As measured, Ge(SO4)2 (phase not stated) has a density of 3.92 g/cm³. We ran DFT (r2SCAN) on Ge(SO4)2 in R3 and found that its shear modulus is 36.5 GPa, its elastic modulus is 92.7 GPa, its negative ratio of transverse to axial strain is 0.27, its calculated density is 3.30 g/cc, its bulk modulus −V(∂P/∂V) is 66.1 GPa and its elastic anisotropy (universal index) is 0.24.
When copper tantalum telluride (Cu₃TaTe₄) in Fmm2 is calculated with r²SCAN+rVV10, the shear modulus is 24 GPa and the elastic modulus is 60 GPa.
When Ga₃RuY₂ in R3̄m is calculated with DFT (r2SCAN), the shear modulus is 60.3 GPa, the elastic modulus is 153 GPa, the negative ratio of transverse to axial strain is 0.27, the calculated density is 7.29 g/cc, the bulk modulus −V(∂P/∂V) is 109 GPa and the elastic anisotropy (universal index) is 0.20.
We ran DFT (r2SCAN) on Zn₂CuPd₃ in P4/mmm and found that its shear modulus is 40.0 GPa, its elastic modulus is 111 GPa, its negative ratio of transverse to axial strain is 0.39, its calculated density is 10.4 g/cc, its bulk modulus −V(∂P/∂V) is 165 GPa and its elastic anisotropy (universal index) is 13.
When Fe₆Sc₃YSi₂ in P3m1 is calculated with DFT (r2SCAN), the shear modulus is 83 GPa and the elastic modulus is 201 GPa.
We ran r²SCAN+rVV10 on MoW₃Te₂Se₆ in P6̄m2 and found that its shear modulus is 35.9 GPa, its elastic modulus is 86.5 GPa, its negative ratio of transverse to axial strain is 0.21, its calculated density is 8.73 g/cc, its bulk modulus −V(∂P/∂V) is 37.9 GPa and its elastic anisotropy (universal index) is 3.8.
We ran DFT (r2SCAN) on Mn₂ScB₂ in I4/mmm and found that its shear modulus is 121 GPa, its elastic modulus is 283 GPa, its negative ratio of transverse to axial strain is 0.17, its calculated density is 5.33 g/cc, its bulk modulus −V(∂P/∂V) is 143 GPa and its elastic anisotropy (universal index) is 0.71.
We ran DFT (r2SCAN) on Y4PdGa12 in Im-3m and found that its shear modulus is 58.7 GPa, its elastic modulus is 144 GPa, its negative ratio of transverse to axial strain is 0.22, its calculated density is 6.83 g/cc, its bulk modulus −V(∂P/∂V) is 86.4 GPa and its elastic anisotropy (universal index) is 0.00.
When MgMnVP₂O₈F₂ in P1 is calculated with r²SCAN+U, the shear modulus is 47.6 GPa, the elastic modulus is 119 GPa, the negative ratio of transverse to axial strain is 0.25, the calculated density is 3.37 g/cc, the bulk modulus −V(∂P/∂V) is 76.5 GPa and the elastic anisotropy (universal index) is 0.74.
When Zn₂Pd in Cmm2 is calculated with DFT (r2SCAN), the shear modulus is 51 GPa and the elastic modulus is 137 GPa.
When In₃ScS₆ in R3 is calculated with r²SCAN+rVV10, the shear modulus is 30 GPa and the elastic modulus is 81 GPa.
When C4H4O4Pb in P21/c is calculated with r²SCAN+rVV10, the shear modulus is 10.3 GPa, the elastic modulus is 27.1 GPa, the negative ratio of transverse to axial strain is 0.31, the calculated density is 3.98 g/cc, the bulk modulus −V(∂P/∂V) is 24.4 GPa and the elastic anisotropy (universal index) is 1.5.
When PdYB₄ in I4/mmm is calculated with DFT (r2SCAN), the shear modulus is 116 GPa, the elastic modulus is 290 GPa, the negative ratio of transverse to axial strain is 0.25, the calculated density is 6.00 g/cc, the bulk modulus −V(∂P/∂V) is 191 GPa and the elastic anisotropy (universal index) is 0.33.
When VAu₃Se₄ in P4̄3m is calculated with r²SCAN+rVV10, the shear modulus is 14.3 GPa, the elastic modulus is 37.9 GPa, the negative ratio of transverse to axial strain is 0.32, the calculated density is 7.54 g/cc, the bulk modulus −V(∂P/∂V) is 35.6 GPa and the elastic anisotropy (universal index) is 0.36.
When In₈Co₂Mn in Cmmm is calculated with DFT (r2SCAN), the shear modulus is 33 GPa and the elastic modulus is 85 GPa.
We ran r²SCAN+rVV10 on Sr₄TeS₃ in R3̄m and found that its shear modulus is 32.2 GPa, its elastic modulus is 79.1 GPa, its negative ratio of transverse to axial strain is 0.23, its calculated density is 4.05 g/cc, its bulk modulus −V(∂P/∂V) is 48.9 GPa and its elastic anisotropy (universal index) is 0.59.
When C₁₈H₁₆CoN₆O₂S₂ in P1̄ is calculated with r²SCAN+rVV10, the shear modulus is 6.4 GPa, the elastic modulus is 17.0 GPa, the negative ratio of transverse to axial strain is 0.34, the calculated density is 1.70 g/cc, the bulk modulus −V(∂P/∂V) is 12.9 GPa and the elastic anisotropy (universal index) is 11.
When GaCaGeH in P3m1 is calculated with DFT (r2SCAN), the shear modulus is 44 GPa and the elastic modulus is 106 GPa.
When Ta₄GeC₂P in P6̄m2 is calculated with DFT (r2SCAN), the shear modulus is 140 GPa, the elastic modulus is 352 GPa, the negative ratio of transverse to axial strain is 0.25, the calculated density is 12.8 g/cc, the bulk modulus −V(∂P/∂V) is 239 GPa and the elastic anisotropy (universal index) is 0.56.
In the lab, UAsS (P4/nmm) shows a density of 9.326 g/cm³ (PbFCl type, X-ray diffraction) and a bulk modulus of 105 GPa (high-pressure energy-dispersive X-ray diffraction). When UAsS in P4/nmm is calculated with DFT (r2SCAN), the shear modulus is 58.7 GPa, the elastic modulus is 143 GPa, the negative ratio of transverse to axial strain is 0.22, the calculated density is 8.91 g/cc, the bulk modulus −V(∂P/∂V) is 85.6 GPa and the elastic anisotropy (universal index) is 0.19.
When Rh₅Sr₂Si₄ in Fmmm is calculated with DFT (r2SCAN), the shear modulus is 58.6 GPa, the elastic modulus is 152 GPa, the negative ratio of transverse to axial strain is 0.30, the calculated density is 6.79 g/cc, the bulk modulus −V(∂P/∂V) is 121 GPa and the elastic anisotropy (universal index) is 0.63.
We ran DFT (r2SCAN) on Rh₃Nb₂Ca in P4/mmm and found that its shear modulus is 21.4 GPa, its elastic modulus is 60.1 GPa, its negative ratio of transverse to axial strain is 0.40, its calculated density is 8.42 g/cc, its bulk modulus −V(∂P/∂V) is 92.5 GPa and its elastic anisotropy (universal index) is 7.3.
We ran DFT (r2SCAN) on Pt₈Pd₂Ta in C2/m and found that its shear modulus is 80.6 GPa, its elastic modulus is 218 GPa, its negative ratio of transverse to axial strain is 0.35, its calculated density is 19.2 g/cc, its bulk modulus −V(∂P/∂V) is 250 GPa and its elastic anisotropy (universal index) is 0.57.
We ran DFT (r2SCAN) on Sc4CoNi2Rh in R-3m and found that its shear modulus is 57.1 GPa, its elastic modulus is 146 GPa, its negative ratio of transverse to axial strain is 0.28, its calculated density is 5.96 g/cc, its bulk modulus −V(∂P/∂V) is 110 GPa and its elastic anisotropy (universal index) is 0.02.